First-principles data

At the DFT (r2SCAN) level, Zr3Au4 (space group #139) shows a distance to the convex hull of 19 meV per atom, an atomization energy per atom of 5.02 eV atom⁻¹, a DOS at the Fermi level of 0.43 per eV per atom, a band-structure Sommerfeld coefficient γ_band of 7.07 mJ/(mol K²), a mass per unit volume of 12.97 g/cm3 and a formation energy per atom including spin-orbit coupling of -0.648 eV atom⁻¹.
At the DFT (r2SCAN) level, YbNi2Ge2 (space group #139) shows a distance to the convex hull of 0.0 meV per atom, an atomization energy per atom of 4.45 eV atom⁻¹, a DOS at the Fermi level of 0.87 per eV per atom, a band-structure Sommerfeld coefficient γ_band of 10.25 mJ/(mol K²), a mass per unit volume of 9.10 g/cm3 and a formation energy per atom including spin-orbit coupling of -0.638 eV atom⁻¹. Measurements on it find a Sommerfeld coefficient of 136 mJ/(mol K²).
According to DFT (r2SCAN), KCuGaF6 (space group #14) has an entropy of lattice vibrations at 50 K of 23.4 J/(mol K), an entropy of lattice vibrations at 100 K of 73.8 J/(mol K), an entropy of lattice vibrations at 200 K of 165.6 J/(mol K), an entropy of lattice vibrations at 298 K of 236.7 J/(mol K), an entropy of lattice vibrations at 600 K of 380.7 J/(mol K) and an entropy of lattice vibrations at 1000 K of 492.3 J/(mol K).
At the DFT (r2SCAN) level, Zr6MnP2 (space group P-62m) shows a distance to the convex hull of 92 meV per atom, an atomization energy per atom of 5.67 eV atom⁻¹, a DOS at the Fermi level of 0.58 per eV per atom, a band-structure Sommerfeld coefficient γ_band of 12.33 mJ/(mol K²) and a mass per unit volume of 6.44 g/cm3.
According to PBEsol+DMFT, ReFe (space group C2/m) has a linear specific heat coefficient γ of 6.644 mJ/(mol K²).
At the DFT (PBEsol) level, TiSiC2 (space group #160) shows a lowest optical phonon frequency at Γ (imaginary shown as negative) of 164.7 cm^-1, a mean linear expansion coefficient α at room temperature of 2.657 ppm/K, an α⊥c(300 K) of 3.042 ppm/K, an αc at room temperature of 1.888 ppm/K, a mode-averaged Grüneisen parameter at room temperature of 0.654 and a Cp at room temperature of 64.44 J/(mol K).
At the DFT (r2SCAN) level, VFeCoZn (space group F-43m) shows a distance to the convex hull of 110 meV per atom, an atomization energy per atom of 3.94 eV atom⁻¹, a DOS at the Fermi level of 0.40 per eV per atom, a band-structure Sommerfeld coefficient γ_band of 3.76 mJ/(mol K²) and a mass per unit volume of 8.07 g/cm3.
At the DFT (r2SCAN) level, Sc3Ni2 (space group R-3) shows a distance to the convex hull of 36 meV per atom, an atomization energy per atom of 4.63 eV atom⁻¹, a DOS at the Fermi level of 1.22 per eV per atom, a band-structure Sommerfeld coefficient γ_band of 14.40 mJ/(mol K²) and a mass per unit volume of 4.65 g/cm3.